Calculated properties

compound, space group, system, observed, method, remark, result
Zn5CdTe5Se, Cm, -, -, BLYP, -, conduction-band effective mass 0.08 m_0
Hf3STe5, P3m1, "Sb substituting for Te (site 5 of 5), 1 in 20", -, PET-OMat-S (machine-learned potential), doubtful: it includes the strain energy of another functional's geometry, substitutional energy 1.4 eV
Ti4CoSn, P4/mcc, -, -, PBEsol, -, mean density of states in a window of roughly ±0.4 eV centred on E_F 1.303 states/eV per atom
potassium zinc orthophosphate, Pna21, mobile electrons, -, r2SCAN with spin–orbit coupling, -, Seebeck coefficient S at T = 300 K and doping concentration 1e+18 cm⁻³ -404 μV/K; Seebeck coefficient S at T = 300 K and doping concentration 1e+19 cm⁻³ -213 μV/K; Seebeck coefficient S at T = 300 K and doping concentration 1e+20 cm⁻³ -68 μV/K
Zn2Ag2MgBa, P-3m1, -, -, r²SCAN, -, mean atomic volume 23 Å^3/atom
P-4m2 AlInAs2(100) [zincblende (110)]/Cmcm CaPtO3(110), -, -, -, r2SCAN+rVV10, -, W_sep 2.77 J m-2; minimum distance across the interface d_min 1.70 Å; interface dipole potential step ΔV -1.30 eV
TiZnTeO6, P312, -, -, r²SCAN, -, total (electronic + ionic) dielectric constant 23
YCu3Zn, I4mm, -, -, r²SCAN, -, avg. Bader vol. (Y) 15.7 Å^3; avg. Bader vol. (Cu) 16.0 Å^3; avg. Bader vol. (Zn) 17.0 Å^3
Sr3B2S6, C2/c, "N on the S site, site 8f at 0.07 0.2 0.93", -, r2SCAN with HSE06 band edges, -, "PL FWHM (300 K, electron capture, initial charge 0) 0.65 eV"
Ca9O2F14, P-3, -, -, r2SCAN shifted to the HSE06 gap, -, refractive index in the long-wavelength limit 1.50; optical dielectric constant 2.25; refractive index n (λ = 589 nm) 1.51; double refraction at long wavelengths 0.010; double refraction for 589 nm light 0.011; Abbe number V_d 74
GaPd3Mg, Cmcm, -, -, r²SCAN, -, Pd 4d projected DOS at the Fermi level (states/eV per Pd atom) 0.27; Ga 4s projected DOS at the Fermi level (states/eV per Ga atom) 0.066; Ga 4p projected DOS at the Fermi level (states/eV per Ga atom) 0.54
Ag8Te, I4/mmm, -, -, r²SCAN, "metallic, and in good metals electrons carry most of the heat", "bulk modulus divided by modulus of rigidity 4.01; speed of sound (longitudinal) 3.46 km/s; transverse acoustic velocity 1.50 km/s; mean sound velocity v_m 1.69 km/s; T_Debye 190 K; κ_L,min 0.51 W/m-K"
Al3Ga4PAs6, R3m, -, -, DD-RSH-CAM, -, calculated minimum direct band gap 1.914 eV
TaHfC2, R-3m, -, -, the RPA on formation and cohesion (on r2SCAN's orbitals), -, energy of formation from the elements within the RPA -0.94 eV per atom; RPA atomization energy per atom 8.10 eV per atom
C4H10O3S, P21/c, -, -, HSE06, -, "calculated smallest direct band-gap energy E_g,dir 6.23 eV; calculated fundamental gap including spin–orbit effects 6.08 eV"
calcium bromide chloride, P21/m, -, -, r2SCAN+rVV10, -, effective electron mass at 17° to the c direction 0.75 m_0; electron effective mass along b 0.87 m_0; m_e* at 17° from the (100) plane normal 1.2 m_0
InBaLiTe2, R3m, -, -, r²SCAN, -, ρ 4.57 g/cm3; signed distance to the hull of all other phases (positive above) 111 meV/atom; atomization energy per atom 3.30 eV per atom
ZrPr2S5, Pnma, -, -, r²SCAN, -, average on-site force constant of Pr 126 N/m; average on-site force constant of Zr 177 N/m; average on-site force constant of S 115 N/m
sodalite-type Li4Be3P3O12Cl, -, -, "volume 11.24 Å³/atom (298 K, diffraction)", r²SCAN, -, mean atomic volume 11 Å^3/atom
Ba2TeSe, Pmmn, -, -, r2SCAN+rVV10, -, elastic stiffness constant C44 13.5 GPa; elastic stiffness constant C55 37.6 GPa; elastic stiffness constant C66 13.6 GPa
Cd3TeS2, Fdd2, "S self-interstitial, in the growth that favours it most", -, r2SCAN+rVV10 with HSE06 band edges, -, formation energy in the +1 charge state with the Fermi level at the valence band maximum 1.34 eV; formation energy in the 0 charge state with the Fermi level at the valence band maximum 1.55 eV
AgNi2Sc2, P4/mbm, -, -, r²SCAN, "metallic, and in good metals electrons carry most of the heat", "bulk modulus divided by modulus of rigidity 2.78; speed of sound (longitudinal) 5.00 km/s; transverse acoustic velocity 2.46 km/s; mean sound velocity v_m 2.77 km/s; T_Debye 326 K; κ_L,min 0.86 W/m-K"
SrCu2(SeO3)2Cl2, P21, "(100) surface, ending in O over SrSeCl, from the bulk band edges", -, HSE06, -, CBM depth below vacuum 4.5 eV
Y4C3, I-43d, -, -, r²SCAN, -, mean atomic volume 17 Å^3/atom